- Ca2MgSi2O7 in P-421m: PBEsol elastic tensor component C33 153.8 GPa, elastic tensor component C44 23.50 GPa, VRH Poisson's ratio 0.332, longitudinal sound velocity v_l (polycrystalline) 6.851 km/s, speed of sound (shear waves, polycrystal) 3.438 km/s, Debye temperature derived from elastic moduli 491.9 K; vs expt.: C33 151 GPa (295 K, piezoelectric resonance), C44 30 GPa (295 K, piezoelectric resonance)
- TlVF6 in R-3, on the lattice of TlCrF6: r2SCAN (remark: doubtful) elastic tensor component C33 80.49 GPa, elastic tensor component C44 13.20 GPa, VRH Poisson's ratio 0.351, longitudinal sound velocity v_l (polycrystalline) 3.664 km/s, speed of sound (shear waves, polycrystal) 1.754 km/s, Debye temperature derived from elastic moduli 247.5 K
- EuIrGe₃ in No. 107: r2SCAN elastic tensor component C33 175 GPa, elastic tensor component C44 43.1 GPa, elastic tensor component C66 45.4 GPa
- cubic Laves phase lanthanum dialuminide: HSE06+D3 elastic tensor component C33 168 GPa, elastic tensor component C44 48.4 GPa, elastic tensor component C66 48.4 GPa
- Ba₂Mg₃Al in No. 166: PBEsol elastic tensor component C33 48.81 GPa, elastic tensor component C44 16.95 GPa, direction-averaged ω_p 3.311 eV, intraband plasma frequency ω_p (E ∥ ab) 3.141 eV, unscreened plasma frequency along c 3.627 eV, ρ_0λ averaged over transport directions 18.84 10⁻¹⁶ Ω m²
- cesium dihydrogen phosphate (CsH₂PO₄) in No. 11: revTPSS elastic tensor component C33 26.2 GPa, elastic tensor component C44 9.9 GPa, elastic tensor component C66 4.8 GPa
- Zr2Ti4NbN7 in R-3m: PBEsol elastic tensor component C33 485.0 GPa, elastic tensor component C44 215.4 GPa, VRH Poisson's ratio 0.243
- rock-salt cesium fluoride in No. 225: revPBE+D3 elastic tensor component C33 35.7 GPa, elastic tensor component C44 7.4 GPa, elastic tensor component C66 7.4 GPa; vs expt.: C44 8 GPa (rocksalt, 298 K, room-temperature data)
- Sc3RhAl3Si2 in P-62m: PBEsol elastic tensor component C33 213.0 GPa, elastic tensor component C44 106.9 GPa, VRH Poisson's ratio 0.208, longitudinal sound velocity v_l (polycrystalline) 7.495 km/s, speed of sound (shear waves, polycrystal) 4.551 km/s, Debye temperature derived from elastic moduli 585.9 K
- TaRu₅Si₄ in No. 123: GAM elastic tensor component C33 456.3 GPa, elastic tensor component C44 143.0 GPa, VRH Poisson's ratio 0.286, longitudinal sound velocity v_l (polycrystalline) 6.817 km/s, speed of sound (shear waves, polycrystal) 3.729 km/s, Debye temperature derived from elastic moduli 529.5 K
- BaSr₂AlO in No. 123: SOGGA elastic tensor component C33 76.65 GPa, elastic tensor component C44 27.89 GPa, VRH Poisson's ratio 0.249, longitudinal sound velocity v_l (polycrystalline) 4.178 km/s, speed of sound (shear waves, polycrystal) 2.414 km/s, Debye temperature derived from elastic moduli 262.8 K
- Ca3Al2Si3O12 in Ia-3d: r2SCAN+D3 elastic tensor component C33 334 GPa, elastic tensor component C44 106 GPa, elastic tensor component C66 106 GPa; vs expt.: C44 102.9 GPa (grossular garnet, single crystal, 300 K)
- YScIn₂N₄ in No. 99: PBEsol elastic tensor component C33 297.5 GPa, elastic tensor component C44 119.0 GPa, VRH Poisson's ratio 0.247, longitudinal sound velocity v_l (polycrystalline) 6.869 km/s, speed of sound (shear waves, polycrystal) 3.984 km/s, Debye temperature derived from elastic moduli 563.8 K
- Ta₄PtNi in No. 124: PBEsol elastic tensor component C33 457.5 GPa, elastic tensor component C44 103.9 GPa, VRH Poisson's ratio 0.318, longitudinal sound velocity v_l (polycrystalline) 4.757 km/s, speed of sound (shear waves, polycrystal) 2.456 km/s, Debye temperature derived from elastic moduli 323.0 K
- BaIn₂Se₄ in No. 97: PBEsol elastic tensor component C33 75.27 GPa, elastic tensor component C44 15.28 GPa, highest zone-center phonon frequency of the computed cell 235.8 cm⁻¹, VRH Poisson's ratio 0.259, longitudinal sound velocity v_l (polycrystalline) 3.052 km/s, speed of sound (shear waves, polycrystal) 1.741 km/s
- Ti₆Zn₂C in No. 189: PBEsol elastic tensor component C33 247.5 GPa, elastic tensor component C44 63.70 GPa, VRH Poisson's ratio 0.292, longitudinal sound velocity v_l (polycrystalline) 6.452 km/s, speed of sound (shear waves, polycrystal) 3.496 km/s, Debye temperature derived from elastic moduli 478.0 K
- Rb2AsBr5 in I4mm: PBEsol elastic tensor component C33 17.02 GPa, elastic tensor component C44 7.82 GPa, highest zone-center phonon frequency of the computed cell 275.6 cm⁻¹, VRH Poisson's ratio 0.264, longitudinal sound velocity v_l (polycrystalline) 2.288 km/s, speed of sound (shear waves, polycrystal) 1.296 km/s
- La₃Cu₂O₇ in No. 139: PBEsol elastic tensor component C33 271.9 GPa, elastic tensor component C44 71.67 GPa, VRH Poisson's ratio 0.314, longitudinal sound velocity v_l (polycrystalline) 6.079 km/s, speed of sound (shear waves, polycrystal) 3.167 km/s, Debye temperature derived from elastic moduli 457.1 K
- cesium azide (CsN₃) in No. 166: PBEsol elastic tensor component C33 28.99 GPa, elastic tensor component C44 1.44 GPa
- hcp magnesium in No. 194: revPBE+D3 elastic tensor component C33 80.9 GPa, elastic tensor component C44 23.7 GPa, elastic tensor component C66 21.0 GPa; vs expt.: C33 61.55 GPa (hexagonal, single crystal, 298 K), C44 16.4 GPa (hcp, single crystal, 300 K), C66 16.9 GPa (hexagonal, single crystal, 298 K)
- HfCuAl in No. 187: PBEsol elastic tensor component C33 176.9 GPa, elastic tensor component C44 93.98 GPa, direction-averaged ω_p 4.047 eV, intraband plasma frequency ω_p (E ∥ ab) 3.865 eV, unscreened plasma frequency along c 4.388 eV, ρ_0λ averaged over transport directions 13.80 10⁻¹⁶ Ω m²
- zinc aluminate spinel in No. 227: rVV10 elastic tensor component C33 274 GPa, elastic tensor component C44 136 GPa, elastic tensor component C66 136 GPa; vs expt.: C44 139 GPa (spinel, single crystal, 298 K, Brillouin scattering)
- Ti₂W₅ in No. 166: PBEsol elastic tensor component C33 399.3 GPa, elastic tensor component C44 94.65 GPa, VRH Poisson's ratio 0.342, longitudinal sound velocity v_l (polycrystalline) 4.863 km/s, speed of sound (shear waves, polycrystal) 2.382 km/s, Debye temperature derived from elastic moduli 318.9 K
- CdAl₂Te₄ in No. 111: HSE06 elastic tensor component C33 43.64 GPa, elastic tensor component C44 20.17 GPa, VRH Poisson's ratio 0.274, longitudinal sound velocity v_l (polycrystalline) 3.373 km/s, speed of sound (shear waves, polycrystal) 1.882 km/s, Debye temperature derived from elastic moduli 194.8 K
- Cd₃Zn₃S₂Te₄ in No. 156: CAM-B3LYP elastic tensor component C33 102.0 GPa, elastic tensor component C44 18.66 GPa, VRH Poisson's ratio 0.318, longitudinal sound velocity v_l (polycrystalline) 3.824 km/s, speed of sound (shear waves, polycrystal) 1.975 km/s, Debye temperature derived from elastic moduli 214.4 K
- ScTiGeN in P-3m1: HSE06 elastic tensor component C33 308.1 GPa, elastic tensor component C44 103.5 GPa, VRH Poisson's ratio 0.238, longitudinal sound velocity v_l (polycrystalline) 7.179 km/s, speed of sound (shear waves, polycrystal) 4.210 km/s, Debye temperature derived from elastic moduli 577.7 K
- MgScZnPt in No. 99: PBEsol elastic tensor component C33 101.8 GPa, elastic tensor component C44 62.36 GPa, direction-averaged ω_p 5.567 eV, intraband plasma frequency ω_p (E ∥ ab) 5.560 eV, unscreened plasma frequency along c 5.582 eV, ρ_0λ averaged over transport directions 10.53 10⁻¹⁶ Ω m²
- Sr₂In₆Pb in No. 164: PBEsol elastic tensor component C33 59.69 GPa, elastic tensor component C44 15.39 GPa, VRH Poisson's ratio 0.336, longitudinal sound velocity v_l (polycrystalline) 2.954 km/s, speed of sound (shear waves, polycrystal) 1.468 km/s, Debye temperature derived from elastic moduli 160.4 K
- cubic barium zirconate in No. 221: HSEsol elastic tensor component C33 346 GPa, elastic tensor component C44 94.5 GPa, elastic tensor component C66 94.5 GPa
- TaNbSe in P4mm: rVV10 elastic tensor component C33 73.20 GPa, elastic tensor component C44 20.99 GPa, VRH Poisson's ratio 0.272, longitudinal sound velocity v_l (polycrystalline) 3.691 km/s, speed of sound (shear waves, polycrystal) 2.067 km/s, Debye temperature derived from elastic moduli 253.3 K
- Hf₆Bi₂As in No. 189, on the lattice of Hf6Sb2As: r2SCAN elastic tensor component C33 191.3 GPa, elastic tensor component C44 71.99 GPa, VRH Poisson's ratio 0.330, longitudinal sound velocity v_l (polycrystalline) 3.929 km/s, speed of sound (shear waves, polycrystal) 1.977 km/s, Debye temperature derived from elastic moduli 239.8 K